Ba5Sb3F [I4/mcm, no. 140], mobile holes (h⁺); HSE06 with spin–orbit coupling; thermopower at 300 K for a doping level of 1e+18 cm⁻³ 392 μV/K; thermopower at 300 K for a doping level of 1e+19 cm⁻³ 205 μV/K; thermopower at 300 K for a doping level of 1e+20 cm⁻³ 76 μV/K; thermopower at 300 K for a doping level of 1e+21 cm⁻³ 22 μV/K
MnGe2F6 [P2_1/c, no. 14], (011) surface, a half layer of F termination above Ge, a half layer of F and GeF; r2SCAN+U; magnetization integrated within the sphere around each topmost Mn atom 4.22 Bohr magnetons
CrAlScFeTe6 [Cm, no. 8]; r2SCAN+rVV10; cell volume per atom 29.2 Å³ per atom
chalcopyrite silver indium telluride; r2SCAN; formation enthalpy -0.37 eV/atom; vs expt.: formation enthalpy -115 kJ/mol (at 298 K, by electromotive force measurements)
Bi2In5Te [Cm, no. 8]; r2SCAN+rVV10; average Bader charge of In 0.24 e; average Bader charge of Bi -0.25 e; average Bader charge of Te -0.73 e
EuPb3 [Pm-3m]; r2SCAN; formation enthalpy -0.49 eV/atom; vs expt.: formation enthalpy -41.94 kcal/mol (AuCu3 type, 298 K, DTA)
Ni3ScB2 [Imma, no. 74], V(Ni)^{×} defect (4-fold site), relative to the pure elements, supercell of 36 atoms; MACE-MPA-0 (machine-learned potential); E_f 2.46 eV
VNbY2O8 [I-4, no. 82]; r2SCAN; formation enthalpy -3.41 eV/atom
Nb2MoMn [Fm-3m]; r2SCAN; unscreened intraband plasma energy 5.80 eV; lowest bulk plasmon energy 11.15 eV; solar absorptance α_s (opaque) 37 %; visible light transmittance of a 10 nm film 13 %; ⟨ε_2^inter⟩ (800–2500 nm) 45
GeSe2 (germanium diselenide) [Fdd2, no. 43], Ga(Ge) defect, at (0, 0, 0), Wyckoff 8a; r2SCAN+rVV10 with HSE06 band edges (remark: further charges may be stable); no. of unpaired e⁻ (charge 0) 1; no. of unpaired e⁻ (charge -1) 0.00
Au6Ag2Sb [C2/m, no. 12]; r2SCAN; N(E_F) 0.34 per eV per atom
Zr3S4Te2 [P3m1, no. 156], -2% equibiaxial strain in (0001); optB88-vdW; DOS within ~0.2 eV of E_F 0.271 states/eV per atom
HfCr2CaO6 [R3, no. 146]; r2SCAN+U; average Bader charge of Ca 1.60 e; average Bader charge of Cr 1.87 e; average Bader charge of Hf 2.67 e; average Bader charge of O -1.33 e
AlAu4Sc2Ca [R-3m, no. 166]; r2SCAN; formation enthalpy -0.76 eV/atom
Tl2RbBr3 [Immm, no. 71]; HSE06; computed bandgap 3.66 eV
MoV2Ti4 [R-3m, no. 166]; r2SCAN; titanium 3d density of states at the Fermi energy per eV per titanium atom 0.61; vanadium 3d density of states at the Fermi energy per eV per vanadium atom 0.38; molybdenum 4d density of states at the Fermi energy per eV per molybdenum atom 0.34
Bi2Sn5Y3 [Cmmm, no. 65]; r2SCAN+rVV10; elastic constant C44 28.1 GPa; elastic constant C55 50.0 GPa; elastic constant C66 28.8 GPa
Au2AgF8 [P2_1/c, no. 14]; r2SCAN; elastic constant C46 2.0 GPa
Pb3P4O13 [P-1, no. 2]; r2SCAN; shear modulus 26.5 GPa; modulus of elasticity 69.2 GPa; Poisson coefficient 0.30; volumetric mass density 5.70 g cm⁻³; bulk modulus −V(∂P/∂V) 57.7 GPa; universal anisotropic index 0.92
Ga2V2Nb [C2/m, no. 12]; r2SCAN; volume-normalised absorption cross-section of a small spherical particle in water over 400–700 nm 11 μm²/μm³; volume-normalised absorption cross-section of a small spherical particle in water over 700–1350 nm 4.1 μm²/μm³
PdIrRh [P-3m1, no. 164]; r2SCAN; volume-normalised absorption cross-section of a small spherical particle in water over 400–700 nm 7.7 μm²/μm³; volume-normalised absorption cross-section of a small spherical particle in water over 700–1350 nm 1.5 μm²/μm³
TaSr2N3 [C2/c, no. 15], N(i) defect; HSE06 (remark: further charges may be stable); ε(-1/-3) − E_v 3.20 eV; E_c − ε(-1/-3) 0.31 eV
Sr2CaAu6 [P6/mmm]; r2SCAN; imaginary part of the dielectric constant due to interband transitions at 3 eV 7.4; imaginary part of the dielectric constant due to interband transitions at 5 eV 4.3
Mg3Sn [P63/mmc], at 300 K; r2SCAN (remark: metallic, and in good metals electrons carry most of the heat; the lattice part leaves out scattering by electrons, so may be too high); κ_lat (a axis) 1.7 W m-1 K-1; lattice contribution to the b-axis thermal conductivity 1.7 W m-1 K-1; κ_L along c 1.9 W m-1 K-1